Fe2O3 [Ia-3]; HSE; calculated direct band gap 3.10 eV; theoretical density 5.13 g/cm3; formation energy with respect to competing phases 39 meV atom⁻¹ [experiment: Fe2O3 (corundum, R-3c): smallest direct gap 2.58 eV (photoelectrochemical spectral response); Fe2O3 (hexagonal, R-3c): density 5.25 g/cm³ (298 K)]
orthorhombic BaYFe2O5 [Pmma, No. 51]; HSE; calculated direct band gap 2.00 eV
Ba2TaV3O3F18 [R32], no spin; HSE; calculated direct band gap 5.85 eV; theoretical density 1.40 g/cm3
monoclinic SrCrF5 [C2/c, No. 15]; HSE; calculated direct band gap 5.07 eV
trigonal RbKUF6 [P-31c, No. 163]; HSE; calculated direct band gap 3.64 eV
rock-salt AgBr [Fm-3m, No. 225]; r2SCAN+D3; calculated direct band gap 3.29 eV [experiment: AgBr (phase not stated): smallest direct gap 4.44 eV (4.2 K, exciton peak plus binding energy, optical absorption)]
monoclinic Ca3OTe2 [C2/c, No. 15]; HSE; calculated direct band gap 3.20 eV; calculated fundamental gap including spin–orbit effects 2.96 eV; calculated SOC-corrected minimum direct gap 2.96 eV
tetragonal ordered In0.5Ga0.5N [P-4m2, No. 115]; HSE; calculated direct band gap 1.03 eV; calculated fundamental gap including spin–orbit effects 1.03 eV; theoretical density 6.63 g/cm3; formation energy with respect to competing phases 96 meV atom⁻¹ [experiment: In0.5Ga0.5N (alloy, wurtzite, P63mc): band gap 1.75 eV (film, 295 K, optical absorption)]
hexagonal NpCl3 [P63/m, No. 176]; HSE; calculated direct band gap 3.77 eV
monoclinic TbWN3 [P21/m, No. 11]; HSE (remark: 4f levels left out); calculated direct band gap 2.83 eV; calculated fundamental gap including spin–orbit effects 2.75 eV; calculated SOC-corrected minimum direct gap 2.81 eV
orthorhombic RbLaCdTe3 [Cmcm, No. 63]; HSE; calculated direct band gap 2.40 eV
monoclinic C8H7ClO3 [P21, No. 4]; HSE; calculated direct band gap 4.96 eV; calculated fundamental gap including spin–orbit effects 4.96 eV
orthorhombic BaAcGa3O7 [Cmm2, No. 35]; r²SCAN; calculated direct band gap 3.84 eV; calculated fundamental gap including spin–orbit effects 3.79 eV
tetragonal Rb2EuNb2O7 [I4/mmm, No. 139]; HSE; calculated direct band gap 0.30 eV
cubic SrGeO3 [Pm-3m, No. 221]; r²SCAN; calculated direct band gap 1.63 eV [experiment: smallest direct gap 3.5 eV (cubic perovskite)]
ZnIn2Te2Se2 [P1]; GW (G0W0@r2SCAN); calculated direct band gap 1.88 eV; VBM quasiparticle weight Z 0.77; CBM quasiparticle weight Z 0.79; calculated fundamental gap including spin–orbit effects 1.75 eV; calculated SOC-corrected minimum direct gap 1.75 eV
triclinic AgAu2F12 [P-1, No. 2]; HSE; calculated direct band gap 2.46 eV; calculated fundamental gap including spin–orbit effects 2.43 eV
monoclinic Rb4AgAuP2 [C2/m, No. 12]; r2SCAN+rVV10; calculated direct band gap 1.21 eV; calculated fundamental gap including spin–orbit effects 1.16 eV
Hg3BeTe4 [P-43m]; HSE; calculated direct band gap 0.93 eV
CaSiO3 [C2/m]; HSE; calculated direct band gap 6.69 eV; calculated fundamental gap including spin–orbit effects 6.66 eV
Tl2TcBrCl6 [P1]; r2SCAN+rVV10; calculated direct band gap 0.96 eV; calculated fundamental gap including spin–orbit effects 0.54 eV
monoclinic Li3GdI2Br4 [C2, No. 5]; HSE; calculated direct band gap 4.17 eV; calculated fundamental gap including spin–orbit effects 3.73 eV
triclinic NaPr(SeO4)2 [P-1, No. 2]; GW (G0W0@r2SCAN) (remark: 4f levels left out); calculated direct band gap 7.19 eV; VBM quasiparticle weight Z 0.78; CBM quasiparticle weight Z 0.84
trigonal In2Ga4O9 [P-3c1, No. 165]; r²SCAN; calculated direct band gap 2.76 eV